PET-OMAD-S (machine-learned potential) gives intermetallic Ti8CdCu3 (C2/m) (-1.2% [001] uniaxial strain) a volume of 15.6 Å³ per atom.
PET-OMAD-S (machine-learned potential) predicts that CsRbPtH4 (I-4m2) (-1% uniaxial strain along [100]) has a volume of 21.6 Å³ per atom.
As measured, Sn2S3 (Pnma) has a volume of 23.28 Å³/atom (diffraction). r2SCAN+rVV10 predicts that ottemannite Sn2S3 (Pnma) has a volume of 23.8 Å³ per atom.
PBEsol predicts that As3 Mg2 P1 Pb1 Si1 (P1) has a volume of 25.3 Å³ per atom.
r2SCAN+rVV10 predicts that the calcium tin sulfide Ca2SnS4 (Pnma) has a volume of 26.4 Å³ per atom.
r2SCAN gives intermetallic Hf2Co2Sn (P4/mbm) a volume of 16.9 Å³ per atom.
optB86b-vdW predicts that In1 Sb2 Te4 (R-3m) has a volume of 31.7 Å³ per atom.
r2SCAN gives intermetallic SrAu4Cd2 (I4/mmm) a volume of 21.1 Å³ per atom.